| crystal | symmetry | system | method | remark | result | measured |
|---|---|---|---|---|---|---|
| indium nitride (InN) | - | +4.5% [112̄0]/[11̄00] shear strain | PBE0 | - | total energy per atom referenced to zero strain 6.110 meV/atom; shear stress σs 2.864 GPa | - |
| monoclinic NiPd₃Si₄ | P2₁/m | single sulfur impurity atom | r2SCAN meta-GGA | it replaces Si | ΔH_sol at saturation 2.02 eV; solute relaxation volume 3.5 Å³ per solute atom | - |
| ScPd | Pm-3m | - | r2SCAN meta-GGA | - | mean atomic volume 17.9 A^3/atom | volume = 17.69 Å³/atom (diffraction) |
| orthorhombic Al₂GdIr | Cmcm | - | r²SCAN, Reuss's bound at 300 K | - | Reuss bulk modulus KR at 300 K (r2SCAN) 91.0 GPa | - |
| cubic In₄Ir₃Rh | Im3̄m | - | PET-OMAD-S (machine-learned potential) | doubtful: the cell is unstable against strain in DFT | shear modulus (VRH average) 30.38 GPa; Young's modulus (Voigt–Reuss–Hill average) 86.23 GPa; Poisson's ratio from the Hill-averaged bulk and shear moduli 0.419 | - |
| Sc3O2N | Immm | - | r2SCAN meta-GGA | - | g(EF) 0.30 per eV per atom | - |
| orthorhombic Ga₂PtSr | Cmcm | - | r2SCAN meta-GGA | - | electric field gradient Vzz at Sr 2.85 ×10²¹ V/m²; quadrupole asymmetry parameter for strontium 0.20; unsigned quadrupole coupling constant (QCC) of Sr 21.0 MHz; highest nuclear quadrupole resonance frequency of strontium 3.49 MHz | - |
| monoclinic C₃Ta₂Ti₂ | C2/m | - | r2SCAN meta-GGA | - | σ_abs/V for a small spherical nanoparticle in water at λ = 400–700 nm 14 μm²/μm³; σ_abs/V for a small spherical nanoparticle in water at λ = 700–1350 nm 5.2 μm²/μm³ | - |
| cubic NiO₆Sr₂Te | Fm3̄m | - | r²SCAN+U | - | energy separation to the next valence band of the same spin 0.00 eV | - |
| triclinic C₆H₈N₂O₂ | P1̄ | - | r²SCAN+rVV10 | - | mh* at 7° from [011̄] 2.7 m_e; hole effective mass mh* at 23° from the b* axis 3.8 m_e; effective mass of holes at 2° to the a-axis 18 m_e | - |
| tetragonal CoFeIn | I4mm | - | WC | - | formation enthalpy 0.11 eV/atom | - |
| Ba3Sc2HfO9 | P-3m1 | - | r2SCAN meta-GGA | - | spin contribution to the total magnetic moment with SOC 1.99 μB per formula unit | - |